Experimental results

## AlAs (F-43m, 8 atoms per cell, single crystal, grown from gallium solution, X-ray diffraction)
Experimental results
cell volume V: 181 Å³

## CaS (cubic, Fm-3m, Z = 4)
Experimental results
cell volume V: 184 Å³

## Ba2YbSbO6 (Fm-3m, Z = 4, diffraction)
Experimental results
cell volume V: 586 Å³

## C8H12O6U (P-1, Z = 1, 298 K, diffraction)
Experimental results
cell volume V: 253 Å³

## Nd2Pt2O7 (Fd-3m, Z = 8, diffraction)
Experimental results
cell volume V: 1130 Å³

## SrSi6N8 (Imm2, Z = 2, diffraction)
Experimental results
cell volume V: 349 Å³

## V3Si (Pm-3n, Z = 2, diffraction)
Experimental results
cell volume V: 104 Å³

## TiAlCu2 (Fm-3m, 16 atoms per cell, diffraction)
Experimental results
cell volume V: 219 Å³

## K2ZnBr4 (P21/m, Z = 2, 291 K, diffraction)
Experimental results
cell volume V: 466 Å³

## Sc7I12Co (R-3, hexagonal axes, 60 atoms per cell, single crystal, X-ray diffraction)
Experimental results
cell volume V: 1940 Å³

## LiCuP3O9 (P-1, 56 atoms per cell, diffraction)
Experimental results
cell volume V: 671 Å³

## YWB4 (Pbam, 24 atoms per cell, diffraction)
Experimental results
cell volume V: 253 Å³

## DyNiSb (F-43m, Z = 4, powder)
Experimental results
cell volume V: 250 Å³

## C (hexagonal, P63/mmc, 4 atoms per cell)
Experimental results
cell volume V: 35 Å³

## CuIr2S4 (cubic spinel (Phase I), Fd-3m, 56 atoms per cell, 300 K, synchrotron powder X-ray diffraction)
Experimental results
cell volume V: 961 Å³